DFT results

formula	space group	case	theory	result	experiment
Te	C2/m	Te 3d core level, reference: NiTe2, in space group 164	DFT (r2SCAN)	binding energy from the Fermi level 572.77 eV; binding energy shift 0.15 eV; initial state part of the shift 0.24 eV; screening part of the shift -0.09 eV	-
Cd₄SSe₃	Pmn2₁	Eu_Cd defect, site 4b at 0.24 0.67 0.0	r2SCAN+rVV10 with HSE06 band edges	unpaired electrons (charge +1) 6; unpaired electrons (charge 0) 7	-
Gd3RuO7	Cmcm	-	r2SCAN shifted to the HSE06 gap	refractive index at 589 nm (along a) 2.54; refractive index at 589 nm (along b) 2.48; refractive index at 589 nm (along c) 2.47	-
La₃O₃Sb	C2/m	F_O defect, site 4i at 0.31 0 0.59, in the growth that favours it most	r2SCAN with HSE06 band edges	formation energy with Fermi level at valence band top (charge -1) 1.45 eV	-
Fe₁₇Th₂	R-3m	-	DFT (r2SCAN)	shear modulus 57 GPa; Young's modulus 149 GPa	-
CN₂Nb₂Zr	P-3m1	-	DFT (PBEsol)	bulk modulus 300 GPa	-
Cu₄Sc₃Zn₂	C2/m	-	DFT (r2SCAN)	absorption of a small sphere in water (400 to 700 nm) 24 μm²/μm³; absorption of a small sphere in water (700 to 1350 nm) 4.3 μm²/μm³	-
Al7Se10	R32	-	r2SCAN+rVV10	electrons outside the atoms per formula unit 0.39	-
C₈H₂₄Cl₂S₂Sb₂Sn	P2₁/c	-	r2SCAN+rVV10	formation energy -0.21 eV/atom	-
Bi4Ge3O12	I-43d	on the r2SCAN structure	G₀W₀@r2SCAN, plus r2SCAN's shift by spin-orbit coupling	calculated least direct gap 5.21 eV	band gap 4.1 eV (eulytite, 298 K, approximate value)
NaLaSiO4	Pnma	-	PBEsol ΔSCF, scaled to measurement	estimated energy of Ce³⁺'s lowest 4f-5d absorption 3.49 eV	-
F₄NiZn	P-1	-	r2SCAN+U	rms displacement at 298 K (F, a) 0.107 Å; rms displacement at 298 K (F, b) 0.105 Å; rms displacement at 298 K (F, c) 0.102 Å	-